First-principles data

According to r²SCAN with HSE06 band edges, As_Si in 24R-SiC (3a (0, 0, 0.46), allowed μi giving the lowest defect ΔHf) has a defect formation energy of the +1 charge state for EF at the valence band edge of 0.07 eV and a defect formation energy of the 0 charge state for EF at the valence band edge of 2.61 eV.
At the r²SCAN level, ordered MoGe0.25Sn0.75 in P-43m shows a volume per atom of 28.6 Å3/atom.
According to r²SCAN, Rh1 Zn2 Zr3 in P4/mmm has a formation energy per atom of -0.48 eV atom⁻¹.
According to PET-MAD-S 1.6 (machine-learned potential), C5 Ti3 W1 Zr1 in R3m has a Hill-averaged shear modulus GH of 166.9 GPa, an E_VRH of 406.0 GPa, a c11 of 458.2 GPa, a c12 of 123.3 GPa, a c13 of 138.7 GPa and a c33 of 429.0 GPa.
According to r²SCAN, Au3 Ca1 Si1 in P4/nmm has an elastic constant C11 of 104 GPa, an elastic constant C12 of 76.1 GPa, an elastic constant C13 of 95.1 GPa, an elastic constant C33 of 143 GPa, an elastic constant C44 of 27.5 GPa and an elastic constant C66 of 47.5 GPa.
According to r²SCAN, K3ReF8 in P63mc has an EFG Vzz (K) of -1.09 ×10²¹ V/m², an EFG asymmetry parameter η at the K site of 0.16, an abs(CQ) for K of 1.58 MHz, a K NQR frequency ν_NQR (highest line) of 0.796 MHz, an EFG Vzz (Re) of 18.7 ×10²¹ V/m² and an EFG asymmetry parameter η at the Re site of 0.00.
At the r²SCAN+rVV10 level, a-Al0.3Si0.3Mg0.26P0.14O1.66 (remark: a learned potential made the glass) shows a harmonic specific heat at 500 K of 1.00 J/(g K) and a harmonic specific heat at 600 K of 1.06 J/(g K).
At the rev-vdW-DF2 level, β-As2Te3 shows a volume per atom of 28.2 Å3/atom. Measurements on As2Te3 (C2/m) find a volume of 28.35 Å³/atom (300 K, diffraction).
At the GGA-PBEsol level, B4 Mg2 Ru5 in Pbam shows a λ of 0.29, a partial λ of the lowest three phonon branches relative to λ_tot of 17 %, a SC transition temperature (Tc) of 0.00 K, a Tc^aniso of 0.25 K, an electronic heat capacity coefficient renormalised by electron-phonon coupling of 13 mJ/(K² mol of formula units) and a Fermi-level density of states g(EF) summed over spin of 0.40 per eV per atom.
According to HSE, the (100) facet of C1 Hf1 Ti2 in Cmmm (9.2 Å thick) has a computed band gap of 0.00 eV.
At the r²SCAN level, the (011) facet of Hf1 O3 Rb2 in Pnma shows a surface energy σ of 0.39 J/m^2.
According to r²SCAN+U, C1 Na3 Ni1 O7 Si1 in P2_1/m has an average on-site plus induced spin moment μs per Ni of 1 μ_B.
At the r²SCAN level, Cr1 Fe4 Pd1 in F-43m shows a plasma energy ħω_p of 4.06 eV, a root mean square (RMS) electron velocity on the Fermi surface of 4.00 ×10⁵ m/s, a ρ0λ product of 14.4 ×10⁻¹⁶ Ω m² and a spin polarization P of the electric current of 26 %.
At the r²SCAN level, Sc5Zr4Zn in P4/mmm shows a bulk modulus of 72 GPa.
According to r²SCAN+rVV10, amorphous Si69Zr24B7 oxide (remark: a learned potential made the glass; the cells have voids) has a harmonic specific heat at 500 K of 0.807 J/(g K) and a harmonic specific heat at 600 K of 0.856 J/(g K).
According to r²SCAN+rVV10, C13H13NOS in Pc has an abs(CQ) for N of 3.78 MHz, a N NQR frequency ν_NQR (highest line) of 3.11 MHz, an EFG Vzz (S) of -27.3 ×10²¹ V/m², an EFG asymmetry parameter η at the S site of 0.58, an abs(CQ) for S of 45.9 MHz and a S NQR frequency ν_NQR (highest line) of 24.2 MHz.
According to HSE, Ba3 O4 Sn1 in Pmn2_1 has a computed direct band gap of 3.57 eV and a computed energy gap including spin-orbit interaction of 2.90 eV.
At the r²SCAN level, the (311) facet of half-Heusler LiAlSi (a half layer of Si termination above Al and, on the other side, a half layer of Si termination above Li) shows a surface energy averaged over both terminations of 1.31 J/m^2 and a directionally averaged mean tensile surface stress f of 1.0 N/m.
At the r²SCAN+rVV10 shifted to the HSE06 gap level, C7H7NO2S in P2_1/c shows an E_onset (direct absorption, α = 1/μm) of 2.81 eV, a computed absorption onset relative to the band gap of 0.01 eV, an E_onset (direct absorption, α = 10/μm) of 2.81 eV and an absorption coefficient at 589 nm from direct transitions of 0.00 per μm.
According to r²SCAN+rVV10, hexagonal Cr2AlC(10-10)/tetragonal Ba2Nb5O9(001) has a work of separation W_sep of 1.11 J/m^2, a smallest cross-interface atomic separation of 1.81 Å and a work function difference (film minus the substrate) of 1.36 eV.
At the r²SCAN with HSE06 band edges level, Sc_Ag in Ag1 S2 Sc1 in P-3m1 (in the growth regime where the defect forms most readily) (remark: further charges may be stable) shows a defect formation energy of the +2 charge state for EF at the valence band edge of -0.82 eV and a defect formation energy of the +1 charge state for EF at the valence band edge of 0.73 eV.
At the r²SCAN+rVV10 level, Cs2Au2SnS4 in Fddd (at 300 K) shows a median group velocity vg of the heat carriers in the direction of maximum thermal conductivity of 0.87 km/s and a median lifetime of heat-carrying phonons along the direction of highest thermal conductivity of 7.3 ps.
According to PBEsol+DMFT, Co4 Fe3 Si1 in P4/mmm has a maximum long-time d-shell magnetic moment in the paramagnetic phase of 2.456 μ_B and a largest unscreened (instantaneous) d-shell local moment of 2.703 μ_B.
At the GW (G0W0@HSE06) level, O4 W1 Zn1 in P2/c (-2.4% [001] uniaxial strain) shows a computed minimum direct band gap of 4.969 eV.